* orthorhombic YSc2Mg2 (space group No. 63): r2SCAN d ln M/d ln V 0.32, bulk modulus of elasticity 48.3 GPa
* rhombohedral Nb3MnFe8 (space group No. 160): r2SCAN d ln M/d ln V 1.09, bulk modulus of elasticity 169 GPa
* hexagonal Zr2Co12P7 (space group No. 174): r2SCAN d ln M/d ln V 1.08, bulk modulus of elasticity 230 GPa
* Mn2Pd8Te (space group C2/m): r2SCAN d ln M/d ln V 0.30, bulk modulus of elasticity 148 GPa
* rhombohedral CoNi (space group No. 166): r2SCAN d ln M/d ln V 0.59, bulk modulus of elasticity 221 GPa
* hexagonal La7Y2 (space group No. 189): r2SCAN d ln M/d ln V 6.02, bulk modulus of elasticity 24.1 GPa
* orthorhombic Mn3NiP2 (space group No. 26): r2SCAN d ln M/d ln V 1.16, bulk modulus of elasticity 97.5 GPa
* rhombohedral Y2Co14Ga3 (space group No. 160): r2SCAN d ln M/d ln V 0.70, bulk modulus of elasticity 140 GPa
* cubic Ti4Co7Ge6 (space group No. 229): r2SCAN d ln M/d ln V 3.90, bulk modulus of elasticity 173 GPa
* Mn3Co4Ge6 (space group Cmm2): r2SCAN d ln M/d ln V 1.21, bulk modulus of elasticity 142 GPa
* CuPt2F12 (space group P-1): r2SCAN+rVV10 d ln M/d ln V -0.01, bulk modulus of elasticity 36.8 GPa
* CaMnIn4S8 (space group R3m): r2SCAN d ln M/d ln V 0.05, bulk modulus of elasticity 66.9 GPa
* CrNi6Au (space group P4/mmm): r2SCAN d ln M/d ln V 2.14, bulk modulus of elasticity 189 GPa
* La2CoCu3 (space group Pmm2): r2SCAN d ln M/d ln V 1.22, bulk modulus of elasticity 68.7 GPa
* monoclinic Ca2ZnPtO6 (space group No. 14): r2SCAN d ln M/d ln V 0.13, bulk modulus of elasticity 149 GPa
* tetragonal RhPd2 (space group No. 139): r2SCAN d ln M/d ln V 1.00, bulk modulus of elasticity 198 GPa
* monoclinic VPdAu (space group No. 15): r2SCAN d ln M/d ln V 1.81, bulk modulus of elasticity 153 GPa
* Ruddlesden-Popper SrGd2Al2O7: r2SCAN d ln M/d ln V 0.02, bulk modulus of elasticity 188 GPa; vs expt.: bulk modulus 174.5 GPa (polycrystal, sound velocity)
* ScZrIn2 (space group P4/mmm): r2SCAN d ln M/d ln V 0.78, bulk modulus of elasticity 84.0 GPa
* tetragonal Ta6VFe (space group No. 139): r2SCAN d ln M/d ln V 4.56, bulk modulus of elasticity 187 GPa
* cubic Ta2VW (space group No. 225): r2SCAN d ln M/d ln V 2.69, bulk modulus of elasticity 200 GPa
* monoclinic Ta4MoSe10 (space group No. 8): r2SCAN+rVV10 d ln M/d ln V 0.47, bulk modulus of elasticity 37.5 GPa
* VNiAs (space group P-62m): r2SCAN d ln M/d ln V 1.55, bulk modulus of elasticity 156 GPa
* cubic HfNi4Ir (space group No. 216): r2SCAN d ln M/d ln V 1.58, bulk modulus of elasticity 235 GPa